First-principles data

We ran r²SCAN+rVV10 on amorphous Zn65In25Sn10 oxide (remark: a learned potential made the glass) and found that its electronic dielectric constant is 4.46 and its static dielectric constant is 14.5.
We ran r2SCAN on TiRh₂Au intermetallic (No. 123) and found that its bulk modulus is 223 GPa.
When TiMn₄Pt₁₅ intermetallic (No. 123) is calculated with r2SCAN, the states at the Fermi level is 0.70 per eV per atom.
We ran PBEsol on YAlO3 (Imma) (-3% uniaxial strain along [100]) and found that its lowest optical phonon at the zone centre (negative if imaginary) is 105.8 cm⁻¹, its mean electronic relative permittivity is 4.267 and its long-wavelength refractive index (mean over directions) is 2.066. In the lab, unstrained YAlO3 (Pnma) shows a refractive index of 1.938 (at 589 nm). In the lab, unstrained YAlO3 (orthorhombic distorted perovskite (Pbnm), Pnma) shows an electronic permittivity of 3.625 (single crystal, along b, 300 K, spectroscopic ellipsometry).
We ran r²SCAN+rVV10 on chalcopyrite CdSnP2 (I-42d) and found that its electrons per atom (filled shells, Cd 4d) is 10, its band centre from the valence band top (filled shells, Cd 4d) is -8.36 eV, its electrons per atom (filled shells, Sn 5s) is 1.2, its band centre from the valence band top (filled shells, Sn 5s) is -8.40 eV, its electrons per atom (filled shells, Sn 5p) is 2.2 and its electrons per atom (filled shells, P 3p) is 4.1.
When C₁₈H₁₅ClN₂ (No. 2) is calculated with r²SCAN+rVV10 shifted to the HSE06 gap, the refractive index at long wavelengths is 1.90, the electronic permittivity is 3.62, the refractive index at 589 nm is 2.03, the birefringence at long wavelengths is 0.613, the birefringence at 589 nm is 0.812 and the onset of direct absorption at 1 per μm is 3.19 eV.
We ran r2SCAN on the barium magnesium silicide Ba₂Mg₆Si₃ (No. 189) and found that its reflectance (450 nm) is 47 %, its reflectance (550 nm) is 53 %, its reflectance (633 nm) is 45 % and its reflectance (650 nm) is 45 %.
We ran r²SCAN+U on AgCoTeO₆ (No. 9) and found that its bulk modulus is 116 GPa.
When RbInGeCl₆ (No. 2) is calculated with the learned potential PET-MAD, at its own relaxed structure and not DFT's, the volume in a learned potential, at its own relaxed structure is 32.23 Å³ per atom, the formation energy in a learned potential, at its own relaxed structures is -1.430 eV per atom and the energy above rivals in a learned potential, at its own relaxed structures is 33 meV per atom.
We ran r2SCAN on Mo₂O₃N (No. 4) and found that its volume is 11.1 Å³ per atom.
We ran PBEsol on α-MnMoO₄ and found that its energy of formation is -1.81 eV per atom. Experiment gives it a formation enthalpy of -284.8 kcal/mol, or -2.058 eV/atom (298 K, solution calorimetry).
When AM-1 (Na₂TiSi₄O₁₁·2H₂O) is calculated with r2SCAN, the electrons per atom (filled shells, O 2p) is 5.1 and the band centre from the valence band top (filled shells, O 2p) is -2.57 eV.
When the cesium magnesium titanium telluride Cs₂MgTiTe₄ (No. 70) is calculated with r²SCAN+rVV10, the electrons per atom (filled shells, Cs 5p) is 6.0, the band centre from the valence band top (filled shells, Cs 5p) is -8.48 eV, the electrons per atom (filled shells, Ti 3d) is 2.8, the band centre from the valence band top (filled shells, Ti 3d) is -1.64 eV, the electrons per atom (filled shells, Te 5s) is 1.8 and the band centre from the valence band top (filled shells, Te 5s) is -10.22 eV.
When the hydrogen interstitial in magnesium zirconium nitride MgZrN₂ (No. 166) (defect formation energy minimized over growth conditions) is calculated with r²SCAN with HSE06 band edges, the formation energy with Fermi level at valence band top (charge +1) is -0.41 eV and the formation energy with Fermi level at valence band top (charge 0) is 1.63 eV.
When VS (P63/mmc) is calculated with r2SCAN, the energy of formation is -1.32 eV per atom. When it is measured, the formation enthalpy is -188 kJ/mol, or -0.974 eV/atom (B8, 298 K).
We ran PBEsol with spin–orbit coupling on SrNiSn₃ intermetallic (No. 107) and found that its plasma energy is 4.1 eV, its root mean square Fermi speed is 0.65 ×10⁶ m/s, its states of both spins at Fermi level is 0.36 per eV per atom, its electron phonon coupling lambda is 0.31, its transport electron phonon coupling is 0.31 and its phonon energy below which half of the transport coupling lies is 11 meV.